r²SCAN predicts that SrPt5Ge3 (space group Cmcm, #63) has an electron occupation of the 5d subshell per platinum atom of 9.0, an occupied Pt 5d band centre relative to E_F of -3.65 eV, an electron occupation of the 4s subshell per germanium atom of 1.5, an occupied Ge 4s band centre relative to E_F of -9.52 eV, an electron occupation of the 4p subshell per germanium atom of 2.9 and an occupied Ge 4p band centre relative to E_F of -4.33 eV.

r²SCAN predicts that HfRhGe (space group P-62m, #189) has a CIELAB lightness L* of 74, an a* coordinate in CIELAB color space of 2, a color parameter b* of -1 and a C*_ab of 2.

r²SCAN predicts that YTaO4 (space group P-4m2) has a lowest zone-center optical phonon frequency (negative if imaginary) of -178.9 1/cm.

r²SCAN-L predicts that Cd2MgS3 (space group I4/mmm, #139) has a calculated E_gap of 1.04 eV.

r²SCAN predicts that VMoAs2 (space group Pmc21) has a modulus of elasticity in shear of 92.6 GPa, a modulus of elasticity of 225 GPa, a ν of 0.21, a mass per unit volume of 7.71 g/cm3, an inverse volume compressibility of 129 GPa and an A_U of 0.72.

r²SCAN predicts that RbGaBiH (space group P3m1, #156) has a unit-cell edge length a of 4.513 Å, a unit-cell edge length c of 6.310 Å, a mass per unit volume of 5.449 g/cm3 and a mean nearest-neighbour distance of 2.199 Å.

r²SCAN predicts that BaGaAsO (space group P63mc, #186) (remark: signs depend on the cell's orientation) has an electro-optic tensor element r33 of 1.46 pm/V, an electro-optic tensor element r51 of 0.86 pm/V and an electro-optic tensor element r13 of -0.11 pm/V.

r²SCANh gives β-NaFeO2-type ZnGeN2 a magnetic moment of 0.00 Bohr magnetons per atom.

r²SCAN+U predicts that Cu2ZnTeO6 (space group C2/c, #15) has an energy above hull (E_hull) of 48 meV/atom, a mass per unit volume of 5.50 g/cm3 and a formation energy per atom including spin-orbit coupling of -1.115 eV/atom.

r²SCAN gives BaIn2Sn4 (space group Cmmm, #65) an electron occupation of the 5s subshell per tin atom of 1.5, an occupied Sn 5s band centre relative to E_F of -6.91 eV, an electron occupation of the 5p subshell per tin atom of 2.6 and an occupied Sn 5p band centre relative to E_F of -2.80 eV.

r²SCAN predicts that SrCaZn2 (space group Pmc21, #26) has an energy width ΔE of the hyperbolic window of 0.00 eV and a mean imaginary dielectric constant ε₂ due to interband transitions at wavelengths of 800 to 2500 nm of 32.

r²SCAN gives CsCl-type CaHg (space group Pm-3m) a reflectance at 450 nm of 53 %, a reflectance at 550 nm of 68 %, a reflectance at 633 nm of 75 % and a reflectance at 650 nm of 75 %.

r²SCAN predicts that BaSc4Al5 (space group P4/mmm) has a V_zz(Ba) of -15.8 ×10²¹ V/m², a Ba-site field-gradient asymmetry parameter of 0.00, an unsigned quadrupole coupling constant (QCC) of Ba of 90.3 MHz and a highest ν_NQR(Ba) of 45.2 MHz.

r²SCAN predicts that MgPtAu (space group Cm) has an electronic density of states N(E_F) with SO coupling of 0.24 per eV per atom.

r²SCAN+U gives MnGa2TeO8 (space group Cmmm, #65) an average on-site force constant of Mn of 450 N/m, an average on-site force constant of Ga of 269 N/m, an average on-site force constant of Te of 715 N/m and an average on-site force constant of O of 261 N/m.

r²SCAN+rVV10 predicts that CsHS3 (space group P21, #4) has an average electron effective mass of 1.20 m₀.

r²SCAN shifted to the HSE06 gap + spin-orbit coupling predicts that PbAl2GeO6 (space group C2/c, #15) has a n_∞ of 1.83, an electronic dielectric constant of 3.35, an index of refraction at 589 nm of 1.87, a birefringence in the long-wavelength limit of 0.074, a refractive-index anisotropy at 589 nm of 0.079 and an Abbe's number of 29.

r²SCAN+rVV10 gives TlFeTe2 (space group Fdd2) a mass per unit volume of 6.56 g/cm3 and an energy of cohesion of 3.19 eV/atom.

r²SCAN+rVV10 with HSE06 band edges predicts that a TmNiSb(110)/hexagonal BN(0001) stack (remark: 4f levels left out) has a VBO (film − the substrate) of 3.59 eV and a CBO (film − the substrate) of -1.54 eV.

r²SCAN+U predicts that Ca2ZnFeSi4O12 (space group C2, #5) has an energy above hull (E_hull) of 6 meV/atom and a mass per unit volume of 3.75 g/cm3.

r²SCAN+rVV10 predicts that P41212 SiO2(100) on Fm-3m LiF(100) has a minimum atom–atom distance between film and substrate of 1.65 Å.

GGA-PBEsol gives LaBiAl2O6 (space group Imm2, #44) (+1.5% [100] uniaxial strain) an E_strain of 2.284 meV/atom and an axial stress under uniaxial loading (tensile positive) of 4.467 GPa.

r²SCAN+rVV10 gives DySb2AsSe5S (space group P21/m, #11) (remark: 4f moments left out) a magnetic moment of 0.00 Bohr magnetons per atom.

r²SCAN gives CaLa2MgNi (space group P4/mmm, #123) a Ca 3d PDOS at E_F (states/eV/Ca atom) of 0.66, a La 5d PDOS at E_F (states/eV/La atom) of 1.48, a La 4f PDOS at E_F (states/eV/La atom) of 0.10 and a Ni 3d PDOS at E_F (states/eV/Ni atom) of 0.38.

HSE06 + spin-orbit coupling gives holes in Cu2ZrSeS2 (space group C2/m, #12) a S at carrier concentration 1e+18 cm⁻³ and T = 900 K of 643 μV/K, a S at carrier concentration 1e+19 cm⁻³ and T = 900 K of 450 μV/K, a S at carrier concentration 1e+20 cm⁻³ and T = 900 K of 265 μV/K and a S at carrier concentration 1e+21 cm⁻³ and T = 900 K of 124 μV/K.

r²SCAN predicts that Na3RuH7 (space group P42/mnm, #136) has a u_rms of Na along c at 298 K of 0.169 Å, an rms thermal displacement of Na atoms normal to the c axis at 298 K of 0.147 Å, a u_rms of Ru along c at 298 K of 0.100 Å, an rms thermal displacement of Ru atoms normal to the c axis at 298 K of 0.095 Å, a u_rms of H along c at 298 K of 0.200 Å and an rms thermal displacement of H atoms normal to the c axis at 298 K of 0.188 Å.

GGA-PBEsol predicts that Ca4LaYN4 (space group P2/m, #10) has a DOS within ~0.4 eV of E_F of 0.198 states/eV per atom, a Voigt–Reuss–Hill shear modulus of 18.88 GPa, a Young's modulus (Voigt–Reuss–Hill average) of 50.53 GPa, an ω_max(Γ) of the simulation cell of 518.1 1/cm, an enthalpy of mixing ΔH_mix from the R-3m end members Ca2LaN2 and Ca2YN2 of 15.04 meV/atom and a ν (Hill average) of 0.338.

a hybrid's calculation of manganese's light (HSE06 ΔSCF on r²SCAN+U's structure, scaled to measurement) gives Ca2SnGeSi2O10 (space group P-1, #2) a Mn²⁺ emission energy of 2.068 eV.

r²SCAN predicts that CaPd12 (space group P6/mmm) has a Pd–Pd nearest-neighbor distance of 2.59 Å and a shortest Ca–Pd bond length of 3.03 Å.

r²SCAN predicts that Mn2ZrAl (space group Fm-3m) has a D(E_F) of 0.76 per eV per atom.

HSE06 + spin-orbit coupling predicts that KZn4P3 (space group R-3m, #166) has an intrinsic a-axis thermopower at 600 K of -363 μV/K, an intrinsic a-axis thermopower at 900 K of -272 μV/K, an undoped c-axis Seebeck coefficient at 600 K of -355 μV/K and an undoped c-axis Seebeck coefficient at 900 K of -354 μV/K.

r²SCAN predicts that Au2InO4 (space group I41/a, #88) has a formation energy from the elements of -0.64 eV/atom.